First-principles data

KGdMnTe3 (space group Cmcm) was studied in r2SCAN+rVV10, where its conduction-band density-of-states effective mass equals 6.1 m₀, its N_C (300 K) equals 3.8e+20 per cm³, its energy of the next same-spin conduction band above the lowest conduction band equals 0.00 eV, its hole eff. mass equals 1.4 m₀, its density-of-states mass m_d* for holes equals 3.3 m₀ and its effective density of states for holes at room temperature equals 1.5e+20 per cm³.
The (0001) surface of ZnSnF₆ (space group R3̄) (top layer a half layer of Zn, then 3 F, from the bulk band edges) was studied in r²SCAN, where its surface ionization potential equals 10.67 eV.
ScAlSi₂ (space group I4̄m2) was studied in r²SCAN, where its compression modulus equals 101 GPa.
Within r²SCAN, BaPdZnSn₂ (space group I4̄m2) is found to have an E_f of -0.59 eV per atom.
ordered Ta₀.₅Nb₀.₅SiN₃ (space group C2/c) was studied in r²SCAN, where its E_f equals -1.14 eV per atom.
Within r2SCAN with HSE06 band edges, interstitial Cu in WO3 (space group P21/c) (remark: further charges may be stable) is found to have an ε(+2/+1) − E_v of 1.96 eV and an E_c − ε(+2/+1) of 1.12 eV.
FeAuSi₂ (space group P4/mmm) was studied in r²SCAN, where its E_f equals -0.14 eV per atom.
Within r²SCAN, MnNiCuGa (space group F4̄3m) is found to have a DOS at the Fermi level of 0.37 per eV per atom.
Substitutional nitrogen on the oxygen site (N_O) in columbite-type MgV₂O₆ (position 8d, fractional coordinates 0.25, 0.36, 0.4, growth limit with the lowest E_form for this defect) was studied in r2SCAN with HSE06 band edges (remark: further charges may be stable), where its formation energy with the Fermi level at midgap equals 4.01 eV.
Li₃Y(BO₃)₂ (space group P2₁/c) was studied in HSE, where its calculated band gap E_g equals 6.98 eV.
Within DD-RSH-CAM, O vacancy in YCuOSe (space group P4/nmm) (remark: further charges may be stable) is found to have an ε(+2/+1) − E_v of 1.17 eV, an E_c − ε(+2/+1) of 1.84 eV, an ε(+1/0) − E_v of 1.97 eV and an E_c − ε(+1/0) of 1.04 eV.
Within r²SCAN, ordered Mg₀.₇₅Cd₀.₂₅Se (space group P4̄3m) is found to have a powder SHG coefficient of 6.07 pm/V, a maximum SHG coefficient d for parallel pump and harmonic polarizations of 8.29 pm/V, a refractive index (RI) of 2.166 and a Miller coefficient of 0.121 pm/V.
Within GGA-PBEsol, the (110) surface of Zr₂MoCu (space group P4/mmm) (slab thickness = 7.1 Å) is found to have a DOS within ~0.2 eV of E_F of 1.090 states/eV per atom.
ordered SrTe₀.₂₅Se₀.₇₅ (space group P4/mmm) was studied in r²SCAN, where its E_f equals -2.27 eV per atom.
ZnInGaSe₂S₂ (space group C2) was studied in r²SCAN, where its mean onsite force constant of the zinc atoms equals 99 N/m, its mean onsite force constant of the indium atoms equals 151 N/m, its mean onsite force constant of the gallium atoms equals 172 N/m, its mean onsite force constant of the selenium atoms equals 132 N/m and its mean onsite force constant of the sulfur atoms equals 138 N/m.
Within PBE+D3, chalcocyanite (CuSO₄) is found to have a spin magnetic moment of Cu of 0.58 μB. As measured, CuSO4 (Pnma) has an ordered moment of 1 μB (for Cu, roughly, by neutron diffraction).
TiNb2Te6 (space group C2/m) was studied in r2SCAN+rVV10, where its compression modulus equals 29 GPa.
Within r²SCAN, La₈Au₂Si (space group C2/m) is found to have a compression modulus of 36 GPa.
Within r2SCAN+rVV10, In₂TeSe₄ (space group I4/m) is found to have a zz component of the In electric-field-gradient tensor in its principal axis system of -5.30 ×10²¹ V/m², an asymmetry parameter η of the In EFG tensor of 0.00, an absolute value of eQV_zz/h at the indium nucleus of 98.9 MHz, a highest zero-field quadrupole resonance frequency of the In nuclei of 16.5 MHz, a zz component of the Te electric-field-gradient tensor in its principal axis system of -126 ×10²¹ V/m² and an asymmetry parameter η of the Te EFG tensor of 0.00.
Within HSE, NiAu₂GaO₄ (space group P3̄m1) is found to have a magnitude of the largest Ni magnetic moment within atomic spheres of 1.45 μB.
Substitutional lanthanum on the mercury site (La_Hg) in cinnabar (HgS) (space group P3₂21) was studied in HSE, where its ε(+1/−1) − E_v equals 2.17 eV and its E_c − ε(+1/−1) equals 0.13 eV.
Within r²SCAN, LiCu2AsSe4 (space group I-42m) is found to have a volume of 22.2 Å³ per atom.
HgSn₂As₂ (space group C2/m) (without spin polarization) was studied in r2SCAN+rVV10, where its crystal density equals 7.38 g/cm3, its atomization energy per atom equals 2.77 eV per atom and its DOS at E_F equals 0.267 per eV per atom.
Within r2SCAN+rVV10, monoclinic SrGa₄O₇(100) covered by hexagonal Hf(0001) (remark: this method failed a lab check: work of separation) is found to have a separation work of 3.58 J/m^2.